According to PBEsol, fluorite-type LuH2 (space group Fm-3m) (remark: without LO-TO splitting) has a highest phonon wavenumber at q = 0 (without LO–TO splitting) of 1204 1/cm. Experiment gives it a highest zone-centre phonon of 1200 cm⁻¹ (powder, Raman spectroscopy).
According to PET-OMat-S+D3(BJ) (machine-learned potential), Cu2InScO4 (space group R-3m) (remark: without LO-TO splitting) has a highest phonon wavenumber at q = 0 (without LO–TO splitting) of 725 1/cm.
According to PET-OMAD-S (machine-learned potential), antifluorite Na$_2$Se (remark: without LO-TO splitting) has a highest phonon wavenumber at q = 0 (without LO–TO splitting) of 173 1/cm.
At the PET-OMat-S (machine-learned potential) level, hexagonal C1 N2 Nb2 Ti1 (space group P$\bar{6}$m2, hexagonal) (remark: without LO-TO splitting) shows a highest phonon wavenumber at q = 0 (without LO–TO splitting) of 650 1/cm.
At the PET-OMAD-S (machine-learned potential) level, zinc-blende BP (space group F-43m) (remark: without LO-TO splitting) shows a highest phonon wavenumber at q = 0 (without LO–TO splitting) of 792 1/cm. When it is measured, the highest zone-centre phonon is 794 cm⁻¹ (zinc blende, 300 K, Raman scattering).
According to EAM (force field), hexagonal close-packed Zr (P = 4 GPa) (remark: without LO-TO splitting) has a highest phonon wavenumber at q = 0 (without LO–TO splitting) of 185 1/cm.
According to PBEsol, Hf2Li (space group I4/mmm) (remark: without LO-TO splitting) has a highest phonon wavenumber at q = 0 (without LO–TO splitting) of 374 1/cm.
At the LDA level, cubic Ge1 Pd1 Ti1 (space group F$\bar{4}$3m, cubic) (remark: without LO-TO splitting) shows a highest phonon wavenumber at q = 0 (without LO–TO splitting) of 260 1/cm.
At the PBE level, rock-salt RbH (space group Fm$\bar{3}$m, cubic) (remark: without LO-TO splitting) shows a highest phonon wavenumber at q = 0 (without LO–TO splitting) of 394 1/cm.
At the PET-OMat-S (machine-learned potential) level, NbNi9Ga2 (space group P4/mmm) (remark: without LO-TO splitting) shows a highest phonon wavenumber at q = 0 (without LO–TO splitting) of 273 1/cm.
At the r2SCAN level, tetragonal Ba1 La2 O5 Zn1 (space group I4/mcm, tetragonal) (remark: without LO-TO splitting) shows a highest phonon wavenumber at q = 0 (without LO–TO splitting) of 622 1/cm.
At the PBEsol level, LiRhGa2 (space group Fm-3m) (remark: without LO-TO splitting) shows a highest phonon wavenumber at q = 0 (without LO–TO splitting) of 396 1/cm.
At the PET-OMAD-S (machine-learned potential) level, Heusler TiNi2Ga (space group Fm-3m) (remark: without LO-TO splitting) shows a highest phonon wavenumber at q = 0 (without LO–TO splitting) of 250 1/cm.
At the PBEsol level, HfTi3Al2C2 (space group P3m1) (remark: without LO-TO splitting) shows a highest phonon wavenumber at q = 0 (without LO–TO splitting) of 650 1/cm.
At the r2SCAN level, rhombohedral Li2 O6 Te1 Zr1 (space group R3, rhombohedral) (remark: without LO-TO splitting) shows a highest phonon wavenumber at q = 0 (without LO–TO splitting) of 810 1/cm.
At the PBEsol level, ScAg4 (space group I4/m) (remark: without LO-TO splitting) shows a highest phonon wavenumber at q = 0 (without LO–TO splitting) of 220 1/cm.
According to r2SCAN, perovskite YScO$_3$ (remark: without LO-TO splitting) has a highest phonon wavenumber at q = 0 (without LO–TO splitting) of 666 1/cm.
At the PET-OMat-S (machine-learned potential) level, trigonal Al2 C2 Hf1 Ta3 (space group P3m1, trigonal) (remark: without LO-TO splitting) shows a highest phonon wavenumber at q = 0 (without LO–TO splitting) of 654 1/cm.
At the PBEsol level, NaCl-type AgCl (remark: without LO-TO splitting) shows a highest phonon wavenumber at q = 0 (without LO–TO splitting) of 117 1/cm. When it is measured, the highest zone-centre phonon is 119 cm⁻¹ (25 K, far-infrared reflection).
At the r2SCAN level, tetragonal K1 Nb1 O4 Sr1 (space group P4/nmm, tetragonal) (remark: without LO-TO splitting) shows a highest phonon wavenumber at q = 0 (without LO–TO splitting) of 804 1/cm.
At the r2SCAN level, hexagonal NbB$_2$ ([11$\bar{2}$0] axis strained uniaxially by -2%) (remark: without LO-TO splitting) shows a highest phonon wavenumber at q = 0 (without LO–TO splitting) of 847 1/cm.
At the r2SCAN level, monoclinic Co1 P2 (space group P2$_1$/c, monoclinic) (remark: without LO-TO splitting) shows a highest phonon wavenumber at q = 0 (without LO–TO splitting) of 495 1/cm.
According to PET-MAD-S 1.6 (machine-learned potential), tetragonal Cu2 H2 Pd1 (space group I4/mmm, tetragonal) (remark: without LO-TO splitting) has a highest phonon wavenumber at q = 0 (without LO–TO splitting) of 1269 1/cm.
At the r²SCAN+rVV10 level, monoclinic Pt1 Se4 Zr1 (space group P2/c, monoclinic) (remark: without LO-TO splitting) shows a highest phonon wavenumber at q = 0 (without LO–TO splitting) of 255 1/cm.